{"compound": "Sr₂(NO₃)(OH)₃", "space_group": "P-62m", "system": "Sr self-interstitial, in equilibrium with the host's decomposition products", "method": "r2SCAN with HSE06 band edges", "remark": "further charges may be stable", "formation energy with Fermi level at valence band top (charge +2) [eV]": -1.34, "formation energy with Fermi level at valence band top (charge +1) [eV]": 0.86, "formation energy with Fermi level at valence band top (charge 0) [eV]": 4.00}
{"compound": "C₁₂H₁₂Cl₂N₂O₃", "space_group": "P-1", "method": "r2SCAN+rVV10", "nearest neighbours (H–N) [Å]": 1.03, "nearest neighbours (C–H) [Å]": 1.08, "nearest neighbours (C–O) [Å]": 1.22, "nearest neighbours (N–N) [Å]": 1.29, "nearest neighbours (C–N) [Å]": 1.32, "nearest neighbours (C–C) [Å]": 1.38}
{"compound": "RbSnBr₂Cl", "space_group": "I4/mcm", "method": "r2SCAN + spin-orbit coupling", "valence spin splitting [meV]": 0.00, "valence spin splitting coefficient α [eV Å]": 0.00, "conduction split off energy [eV]": 0.48, "conduction spin splitting [meV]": 0.00, "conduction spin splitting coefficient α [eV Å]": 0.00}
{"compound": "cadmium diphosphide (CdP₂)", "space_group": "I4₁22", "method": "HSE06 + spin-orbit coupling", "undoped conductivity over relaxation time (900 K) [×10¹⁸ per Ω m s]": 0.0016}
{"compound": "SnRuSbO₆", "space_group": "P4₂nm", "system": "at a temperature of 300 K", "method": "r2SCAN", "lattice thermal conductivity within one 100 nm grain (a) [W/(m K)]": 15, "lattice thermal conductivity within one 100 nm grain (b) [W/(m K)]": 15, "lattice thermal conductivity within one 100 nm grain (c) [W/(m K)]": 18}
{"compound": "Hf₂ZrPd₄Sb₄", "space_group": "I-42m", "system": "electron carriers", "method": "r2SCAN + spin-orbit coupling", "remark": "The undoped crystal's own electrons and holes change the coefficient by 10 μV/K or more up to 10¹⁹ per cm³ at 900 K, and the second set's often at heavier doping and lower temperature too. Those values hang on the gap, and on giving electrons and holes the same relaxation time. HSE06 gives these bands a gap of 0.93 eV", "Seebeck coefficient at 600 K (doping 1e+18 per cm³) [μV/K]": -679, "Seebeck coefficient at 600 K (doping 1e+19 per cm³) [μV/K]": -489, "Seebeck coefficient at 600 K (doping 1e+20 per cm³) [μV/K]": -296, "Seebeck coefficient at 600 K (doping 1e+21 per cm³) [μV/K]": -127}
{"compound": "K₂ZnCr₄O₁₄·2H₂O", "space_group": "P-1", "method": "r2SCAN", "energy above hull [meV/atom]": 0.0, "cohesive energy [eV/atom]": 4.37, "density [g/cm³]": 2.80}
{"compound": "Sr3HgBr8", "space_group": "R-3m", "method": "HSE06", "calculated least direct gap [eV]": 2.78, "calculated band gap with spin-orbit coupling [eV]": 2.70, "calculated least direct gap with spin-orbit coupling [eV]": 2.70}
{"compound": "YNi5Ge2", "space_group": "Immm", "method": "r2SCAN", "colour CIELAB (L*)": 80, "colour CIELAB (a*)": 1, "colour CIELAB (b*)": 5, "colour CIELAB (C*)": 5}
{"compound": "Sn₇S₅Se₂", "space_group": "R-3m", "method": "PET-OMat-S (machine-learned potential)", "lowest optical phonon at the zone centre (negative if imaginary) [cm⁻¹]": -44.90}
{"compound": "Hf₂V₂CN₃", "space_group": "Cmmm", "method": "PET-OMat-S (machine-learned potential)", "volume [Å³ per atom]": 10.6}
{"compound": "Ti₂MnCo", "space_group": "Fm-3m", "method": "r2SCAN + spin-orbit coupling", "orbital moments (spins along c, Mn) [μB]": -0.003, "orbital moments (spins along a, Mn) [μB]": 0.000}
{"compound": "Ba4ZrO6", "space_group": "R-3c", "method": "the study of doping limits (r2SCAN, against HSE06's band edges)", "n-type doping limit below the conduction-band bottom [eV]": 0.66, "p-type doping limit above the valence-band top [eV]": 1.00}
{"compound": "C8H8K2O8Zn", "space_group": "C2/c", "method": "r2SCAN+rVV10", "electrons per atom (filled shells, C 2p)": 2.5, "band centre from the valence band top (filled shells, C 2p) [eV]": -4.96, "electrons per atom (filled shells, O 2p)": 4.8, "band centre from the valence band top (filled shells, O 2p) [eV]": -2.85}
{"compound": "Ag2F5", "space_group": "P-1", "method": "r2SCAN", "mean on site force constant (Ag) [N/m]": 325, "mean on site force constant (F) [N/m]": 111}
{"compound": "K₃ScPu₂O₉", "space_group": "P-3m1", "method": "r2SCAN", "distance to the next valence band of its spin [eV]": 0.85}
{"compound": "ZrIrP", "space_group": "F-43m", "method": "r2SCAN", "mean electron effective mass [electron masses]": 0.19}
{"compound": "ThRuGa₂", "space_group": "P2₁/m", "method": "r2SCAN", "unscreened plasma energy of free electrons [eV]": 3.09, "least unscreened plasma energy over polarisations [eV]": 2.53, "lowest plasmon [eV]": 15.40, "sunlight absorbed by an opaque piece [%]": 46, "daylight through a 10 nm film [%]": 17, "width of hyperbolic range [eV]": 0.00}
{"compound": "Y₁₀O₉(O₂)₆", "space_group": "P-1", "method": "r2SCAN+rVV10", "shear modulus [GPa]": 60, "Young's modulus [GPa]": 161}
{"compound": "Ag(PF₆)₂", "space_group": "P-1", "method": "r2SCAN+rVV10", "energy above hull [meV/atom]": 18, "cohesive energy [eV/atom]": 3.91, "density [g/cm³]": 3.73}
{"compound": "Y₅RuCu₄", "space_group": "P4/mmm", "method": "BEEF-vdW", "density of states within about 0.2 eV of the Fermi level [states/eV per atom]": 0.661}
{"compound": "Zn4B6O13", "space_group": "I-43m", "system": "Li on Zn's site", "method": "HSE06", "remark": "further charges may be stable", "transition level above valence band (0/-1) [eV]": 0.85, "transition level below conduction band (0/-1) [eV]": 4.63}
{"compound": "CaHgI₂", "space_group": "R-3m", "system": "(11-20) biaxial strain, ε∥ = +4.5%, ε⊥ = 0", "method": "r2SCAN", "lowest optical phonon at the zone centre (negative if imaginary) [cm⁻¹]": 10.32, "mean electronic relative permittivity": 3.272, "long-wavelength refractive index (mean over directions)": 1.809}
{"compound": "Cu2HgSiTe2S2", "space_group": "C2", "system": "at 300 K", "method": "r2SCAN", "cubic forces at classical thermal displacements percent of harmonic": 23, "four phonon percent of heat carrying phonons scattering": 27, "tunnelling percent of conductivity": 6}
{"compound": "4H-carborundum", "system": "Cl substituting for C next to a C monovacancy", "method": "HSE06", "remark": "Cl_C–v_C(+5) may not be converged", "binding energy (positive if they attract) (Cl_C(+3) + v_C(+2) → Cl_C–v_C(+5)) [eV]": -1.91}
{"compound": "amorphous (La₂O₃)₀.₁₃(B₂O₃)₀.₂₄(SiO₂)₀.₁(MgO)₀.₅₃", "method": "r2SCAN+rVV10", "remark": "a learned potential made the glass", "Cahill-Pohl minimum thermal conductivity at 300 K [W/(m K)]": 1.1, "Cahill-Pohl minimum thermal conductivity at high temperature [W/(m K)]": 1.3, "longitudinal speed of sound [km/s]": 5.85, "transverse speed of sound [km/s]": 3.03}
{"compound": "Mg2FeWO6", "space_group": "P21/c", "method": "HSE06", "sizes of the largest moments within atomic spheres (Fe) [μB]": 3.37}
{"compound": "PdAu₃Zn₄", "space_group": "P4/mmm", "method": "r2SCAN", "lowest optical phonon at the zone centre (negative if imaginary) [cm⁻¹]": 42.98}
{"compound": "Ra₂HoAsO₆", "space_group": "Fm-3m", "method": "r2SCAN", "volume [Å³ per atom]": 14.2}
{"compound": "Y₃Si₅/Si (110), with Ca segregation", "method": "r2SCAN", "interface energy [J/m²]": 0.44}
{"compound": "cubic trisodium antimonide", "system": "+0.75% isotropic strain within the (001) plane", "method": "PBEsol", "energy relative to the unstrained cell [meV/atom]": 0.140, "mean in-plane stress, positive in tension [GPa]": 0.117}
{"compound": "zirconium orthogermanate (ZrGeO₄)", "space_group": "I4₁md", "method": "HSE06", "volume [Å³ per atom]": 11.1, "experimental value": "ZrGeO4 (I41/a): volume 10.41 Å³/atom (diffraction)"}